[measured] UH8O8 (C2/c, Z = 4, diffraction): unit cell volume = 665.6 Å³, or 9.79 Å³ per atom
[measured] LiFePO4 (olivine, Pnma, Z = 4, Pnma setting, X-ray powder diffraction): unit cell volume = 291.7 Å³, or 10.42 Å³ per atom
[measured] Rb2Hg7 (P-3m1, Z = 1, Rietveld refinement of powder diffraction data): unit cell volume = 266.7 Å³, or 29.63 Å³ per atom
[measured] KBr (rock salt, Fm-3m, Z = 4, single crystal, X-ray diffraction): unit cell volume = 286.2 Å³, or 35.77 Å³ per atom
[measured] Rb3PdF5 (tetragonal, P4/mbm, Z = 2, single crystal): unit cell volume = 359.5 Å³, or 19.97 Å³ per atom
[measured] LuPd (Pm-3m, 2 atoms per cell, diffraction): unit cell volume = 40.07 Å³, or 20.04 Å³ per atom
[measured] LaB2Rh3 (P6/mmm, 6 atoms per cell, diffraction): unit cell volume = 81.78 Å³, or 13.63 Å³ per atom
[measured] C8H13OS (P-1, 46 atoms per cell, 293 K, diffraction): unit cell volume = 432.1 Å³, or 9.39 Å³ per atom
[measured] RbCd13 (NaZn13 type, Fm-3c, Z = 8): unit cell volume = 2691 Å³, or 24.03 Å³ per atom
[measured] TiSb (NiAs type, P63/mmc, Z = 2, 298 K): unit cell volume = 91.62 Å³, or 22.91 Å³ per atom
[measured] AgH8C3SN2O3F3 (Pnma, 84 atoms per cell, 298 K, diffraction): unit cell volume = 895.1 Å³, or 10.66 Å³ per atom
[measured] NaBr (Fm-3m, Z = 4, 299 K, X-ray diffraction): unit cell volume = 213.1 Å³, or 26.64 Å³ per atom
[measured] BaTiO3 (ferroelectric tetragonal perovskite, P4mm, 5 atoms per cell, 300 K): unit cell volume = 64.32 Å³, or 12.86 Å³ per atom
[measured] ZrSiO4 (zircon, I41/amd, Z = 4, natural): unit cell volume = 260.8 Å³, or 10.87 Å³ per atom
[measured] Na3GdB2O6 (P21/c, Z = 4, 293 K, diffraction): unit cell volume = 577.7 Å³, or 12.04 Å³ per atom
[measured] Ga2SnGeS6 (Fdd2, 160 atoms per cell, 298 K, diffraction): unit cell volume = 3806 Å³, or 23.79 Å³ per atom
[measured] BN (hexagonal, graphite-like (B12), P63/mmc, Z = 2): unit cell volume = 36.5 Å³, or 9.13 Å³ per atom
[measured] Ag (fcc, Fm-3m, 4 atoms per cell): unit cell volume = 68.42 Å³, or 17.10 Å³ per atom
[measured] BaBr2 (Pnma, Z = 4, quoted from Brackett et al.): unit cell volume = 406.8 Å³, or 33.90 Å³ per atom
[measured] Mg(BiO3)2 (P42/mnm, Z = 2, powder): unit cell volume = 226.4 Å³, or 12.58 Å³ per atom
[measured] Pt3In2 (hexagonal Pt3Tl2 type, P63/mmc, Z = 4, 300 K, x-ray powder diffraction): unit cell volume = 368.7 Å³, or 18.44 Å³ per atom
[measured] Sn (tetragonal, I41/amd, 4 atoms per cell, 293 K): unit cell volume = 107.7 Å³, or 26.93 Å³ per atom
[measured] Nb2Al (σ phase, P42/mnm, 30 atoms per cell): unit cell volume = 512.7 Å³, or 17.09 Å³ per atom
[measured] C13H14Cl2CoN2 (Imm2, Z = 2, 293 K, diffraction): unit cell volume = 657.8 Å³, or 10.28 Å³ per atom
[measured] NiSi2 (Fm-3m, Z = 4, bulk): unit cell volume = 158.1 Å³, or 13.17 Å³ per atom
[measured] CrI2 (Cmc21, Z = 4, diffraction): unit cell volume = 401.1 Å³, or 33.43 Å³ per atom
[measured] CaB6 (Pm-3m, Z = 1): unit cell volume = 71.58 Å³, or 10.23 Å³ per atom
[measured] CoH17S2N5ClO4 (Pnma, Z = 4, diffraction): unit cell volume = 1078 Å³, or 8.98 Å³ per atom
[measured] Ni3Ti (DO24, P63/mmc, Z = 4): unit cell volume = 188.1 Å³, or 11.76 Å³ per atom
[measured] NaFeAs (tetragonal, P4/nmm, 6 atoms per cell, above structural transition at 52 K): unit cell volume = 108.9 Å³, or 18.15 Å³ per atom
[measured] Zr2Al (Ni2In type, P63/mmc, Z = 2): unit cell volume = 123 Å³, or 20.49 Å³ per atom
[measured] FeTiO3 (ilmenite, R-3, hexagonal axes, Z = 6): unit cell volume = 314.7 Å³, or 10.49 Å³ per atom